First-principles data

1. CuInRhTi (space group No. 216): r²SCAN σ_abs/V for a small spherical nanoparticle in water at λ = 400–700 nm 12 μm²/μm³, σ_abs/V for a small spherical nanoparticle in water at λ = 700–1350 nm 3.9 μm²/μm³
2. Br₆CoSn (space group No. 15): r²SCAN+U+rVV10 effective mass of holes in the a direction 2.5 m_0, mh* along b 3.4 m_0, hole effective mass along the c axis 44 m_0
3. MnRu₄Si₂V (space group No. 166): r²SCAN N(EF) 0.34 per eV per atom
4. (1 0 0)-oriented AlS₃Y surface (space group No. 62), top layer 2 S, then Y, from the bulk band edges: HSE surface EA 3.51 eV
5. ScNbO4 (space group I41/a): r²SCAN shortest Nb–O bond length 1.88 Å, shortest Sc–O bond length 2.16 Å
6. sulfur (space group No. 4): rev-vdW-DF2 ΔEf 0.01 eV per atom; vs expt.: S (monoclinic, P21/c): formation enthalpy 0.3 kJ/mol (298 K)
7. (1 0 1)-oriented Al₈Cu₄Er surface (space group No. 139), top layer Al, then Cu₂Al₂: r²SCAN vacuum work function 4.32 eV
8. Cl₅O₆Si₂Tb₃ (space group No. 12): r²SCAN Vzz at the Si nucleus 3.83 ×10²¹ V/m², silicon electric field gradient (EFG) asymmetry parameter 0.63
9. Ga₃N₄Sc (space group No. 8): r²SCAN B/G 2.23, longitudinal speed of sound 7.32 km s⁻¹, transverse speed of sound 3.88 km s⁻¹, average acoustic velocity 4.33 km s⁻¹, Debye temperature θD 562 K, minimum lattice thermal conductivity κ_min 1.6 W/(m·K)
10. MoSe₄Sn (space group No. 8): r²SCAN+rVV10 density of states N(E) averaged over approximately EF ± 0.2 eV 0.410 states/eV per atom
11. (11-20)-oriented Cd₃Mg₂STe₄ surface (space group No. 160), t_film = 4.5 Å: r²SCAN surface energy σ 0.25 J/m^2
12. Na3AlAs2 (space group Ibam): r²SCAN one-dimensional rms displacement of Na atoms at 0 K 0.079 Å, one-dimensional rms displacement of Al atoms at 0 K 0.054 Å, one-dimensional rms displacement of As atoms at 0 K 0.047 Å
13. barium disilicide (space group No. 191), -1% uniaxial strain parallel to [11-20]: MACE-MPA-0 (machine-learned potential) volume 25.6 Å³ per atom; vs expt.: unstrained BaSi2 (P6/mmm): volume 26.87 Å³/atom (diffraction)
14. Ca₂PtSn₃ (space group No. 69): r²SCAN shortest Pt–Sn bond length 2.58 Å, shortest Ca–Pt bond length 3.37 Å, shortest Ca–Sn bond length 3.37 Å
15. Al5P3As2 (space group C2): GFN1-xTB (tight binding) Hill shear modulus 34.67 GPa, aggregate Young's modulus Y (VRH) 89.15 GPa, Poisson's ratio (Voigt–Reuss–Hill average) 0.286, HV (empirical estimate) 5.234 GPa, longitudinal acoustic velocity (polycrystalline average) 6.285 km s⁻¹, S-wave velocity of the polycrystalline material 3.441 km s⁻¹
16. Rb4HCl2Br (space group P2/m), -0.5% uniaxial strain along [100]: PET-OMAD-S (machine-learned potential) (remark: without LO-TO splitting) highest-frequency Γ mode without LO–TO splitting 457 cm^-1
17. Hf₆IrSn (space group No. 148): r²SCAN N(EF) 0.57 per eV per atom
18. In3Ga2Al3As8 (space group P222), Sn substituting for In (site 2 of 3), 1 in 6: r²SCAN length of lattice vector a 5.849 Å, b-axis lattice constant 5.847 Å, unit-cell parameter c 11.73 Å, ⟨d⟩ from the doped site to its 4 NNs 2.680 Å, change in average atomic volume 1.033 %
19. CaIrGaSn (space group Amm2): r²SCAN Vzz at the Ga nucleus 9.72 ×10²¹ V/m², gallium electric field gradient (EFG) asymmetry parameter 0.01, modulus of the gallium nuclear quadrupole coupling e²Qq/h 40.2 MHz, position of the highest-frequency peak in the gallium NQR spectrum 20.1 MHz, Vzz at the Sn nucleus 11.9 ×10²¹ V/m², tin electric field gradient (EFG) asymmetry parameter 0.30
20. Mn₂W (space group No. 227): PBEsol+SOC density of states N(E) averaged over approximately EF ± 0.2 eV 1.192 states/eV per atom
21. Er2CuB4O10 (space group P21/c): HSE (remark: 4f moments left out) maximum absolute local magnetic moment on Cu (atomic-sphere integration) 0.75 Bohr magnetons
22. In₃Sc₂Zr (space group No. 123): r²SCAN average imaginary part of the interband relative permittivity (800–2500 nm) 24
23. (20-23)-oriented BeHfSi surface (space group No. 194): r²SCAN surface energy σ 2.24 J/m^2
24. Au₃Yb₇ (space group No. 186): r²SCAN elastic constant C11 58.7 GPa, elastic constant C12 31.6 GPa, elastic constant C13 31.8 GPa, elastic constant C33 45.1 GPa, elastic constant C44 14.0 GPa